At the r2SCAN meta-GGA level, La8Co3Ir2 in #12 shows a magnetic moment per atom of 0.0 μ_B/atom. According to r2SCAN meta-GGA, KBaCeSbO6 in #216 has a magnetic moment per atom of 0.0 μ_B/atom. At the r2SCAN meta-GGA level, SrCdAl3 in #107 shows a magnetic moment per atom of 0.0 μ_B/atom. According to optB88-vdW, tugarinovite (MoO2) has a magnetic moment per atom of 0.0 μ_B/atom. At the r2SCAN+rVV10 level, K2Na2US4 in C2/m shows a magnetic moment per atom of 0.0 μ_B/atom. According to r2SCAN meta-GGA, CrFe3 in Immm has a magnetic moment per atom of 1.4 μ_B/atom. At the r2SCAN meta-GGA level, NaCuO in I4/mmm shows a magnetic moment per atom of 0.0 μ_B/atom. According to HSE06 hybrid DFT, Ba2CuNiO4 in #12 (-3% biaxial strain in the (001) plane) has a magnetic moment per atom of 0.1 μ_B/atom. According to DFT (PBEsol), fct FePt (at 8 GPa) has a magnetic moment per atom of 1.6 μ_B/atom. Experimentally, FePt (P4/mmm) at ambient pressure has a net moment of 1.7 μB/atom. At the r2SCAN meta-GGA level, Cu7O3 in C2/c (remark: the magnetic order is undecided) shows a magnetic moment per atom of 0.0 μ_B/atom. According to r2SCAN meta-GGA, Ni3IrGa4 in #139 has a magnetic moment per atom of 0.1 μ_B/atom. At the r2SCAN+rVV10 level, La2NiBi in #62 shows a magnetic moment per atom of 0.0 μ_B/atom. According to r2SCAN+U+rVV10, KPuVCl6 in #163 has a magnetic moment per atom of 0.9 μ_B/atom. At the DFT (PBEsol) level, L21 Co2MnSi shows a magnetic moment per atom of 1.2 μ_B/atom. Experiment gives it a saturation moment per atom of 1.195 μB (single crystal, 5 K, SQUID magnetometry). According to TM, MnFeS2 in #115 (remark: doubtful) has a magnetic moment per atom of 0.2 μ_B/atom. At the HSE06 hybrid DFT level, MgSnP2 in I-42d shows a magnetic moment per atom of 0.0 μ_B/atom.